We ran DFT-r2SCAN on SrIr3Sn4 (P4/mmm) and found that its bulk elastic modulus is 120 GPa.
We ran DFT-r2SCAN on WZnTeO<sub>6</sub> (#23) and found that its bulk elastic modulus is 36 GPa.
We ran DFT-r2SCAN on Al<sub>2</sub>BaSi<sub>2</sub> (#164) and found that its bulk elastic modulus is 60 GPa.
We ran r2SCAN+rVV10 on LiRbSb<sub>2</sub>O<sub>6</sub> (#162) and found that its bulk elastic modulus is 60 GPa.
When KB<sub>2</sub>O<sub>3</sub>F (#150) is calculated with DFT-r2SCAN, the bulk elastic modulus is 53 GPa.
When RuB (P63/mmc) is calculated with DFT-r2SCAN, the bulk elastic modulus is 321 GPa. Experiment gives RuB (P-6m2) a bulk modulus of 261 GPa (powder).
We ran DFT-PBEsol on In2GaP3 (P-3m1) and found that its bulk elastic modulus is 89 GPa.
When Sc4SeN3 (Pm-3m) is calculated with PET-OMAD-S (machine-learned potential), the bulk elastic modulus is 165 GPa.
When CoThC<sub>2</sub> (#38) is calculated with DFT-r2SCAN, the bulk elastic modulus is 196 GPa.
When PaOs3B (Pm-3m) is calculated with DFT-r2SCAN, the bulk elastic modulus is 286 GPa.
When Pt<sub>3</sub>MnMg<sub>2</sub> (#123) is calculated with DFT-r2SCAN, the bulk elastic modulus is 149 GPa.
When ZrHfGeSi (#123) is calculated with MACE-MPA-0 (machine-learned potential), the bulk elastic modulus is 109 GPa.
We ran DFT-PBEsol on HfZrTi2N4 (P4mm) and found that its bulk elastic modulus is 274 GPa.
We ran DFT-r2SCAN on ZrTiTaB6 (P6mm) and found that its bulk elastic modulus is 271 GPa.
We ran r2SCAN+rVV10 on Zn<sub>2</sub>Hg<sub>3</sub>Te<sub>5</sub> (#44) and found that its bulk elastic modulus is 46 GPa.
We ran DFT-PBEsol on LiNbO3-type TiMgO<sub>3</sub> and found that its bulk elastic modulus is 173 GPa. In experiments on TiMgO3 (R-3), the bulk modulus is 161 GPa (single crystal, high-pressure single-crystal X-ray diffraction).